Computed values

## Cd₂GeSe₄ (No. 82)
r2SCAN+rVV10 results
static permittivity: 10.4

## RbCd(NO₂)₃ (No. 5)
r2SCAN meta-GGA results
energy of formation: -0.65 eV per atom

## Ti₃HfCN₃ (No. 99)
SevenNet-l3i5 (machine-learned potential) results
remark: without LO-TO splitting
top optical phonon: 627 cm⁻¹

## Cu₃SbTe₄ (No. 215)
PET-OMAD-S (machine-learned potential) results
lowest optical phonon at the zone centre (negative if imaginary): 47.39 cm⁻¹

## U₃Fe₄Ge₄ (uranium iron germanide) (No. 71)
DFT (PBE) results
density: 11.16 g/cm³
energy above competing phases: 87 meV/atom
cohesive energy: 5.11 eV/atom
states at Fermi level: 1.50 per eV per atom

## ordered Ta₀.₅Nb₀.₅Mo (No. 225), on the lattice of TaWMo2
PET-MAD-S 1.6 (machine-learned potential) results
bulk modulus: 178 GPa

## HgSc₂S₄ (mercury scandium sulfide) (No. 111)
DFT (PBE) results
static permittivity: 13.5

## Y-Mg-Ru compound Y₃MgRu₂ (No. 123)
r2SCAN+rVV10 results
spin polarisation of the current, negative for the minority spin: 0.0 %
root-mean-square Fermi velocity: 5.33 10⁵ m/s
lowest plasma frequency of any direction: 4.34 eV
resistivity times mean free path: 14.6 10⁻¹⁶ Ω m²
resistivity times mean free path, along the best axis: 14.4 10⁻¹⁶ Ω m²
resistivity times mean free path, along the worst axis: 14.8 10⁻¹⁶ Ω m²

## LiZnP (F-43m)
r2SCAN meta-GGA results
volume: 15.5 Å³ per atom
experiment: volume 16.08 Å³/atom (diffraction)

## NaZnAs (sodium zinc arsenide) (No. 129), -2.25% biaxial strain in the (001) plane
DFT (PBEsol) results
energy relative to the unstrained cell: 7.515 meV/atom
mean in-plane stress, positive in tension: -2.606 GPa

## Ruddlesden–Popper Sr₃Ti₂O₇ (No. 139), +1% biaxial strain in the (001) plane
DFT (PBE) results
hole mass (harmonic mean over directions): 1.448 m_e
energy relative to the unstrained cell: 2.064 meV/atom
mean in-plane stress, positive in tension: 2.555 GPa

## Sr3As10P4 (P21/c)
r2SCAN+rVV10 results
volume: 25.3 Å³ per atom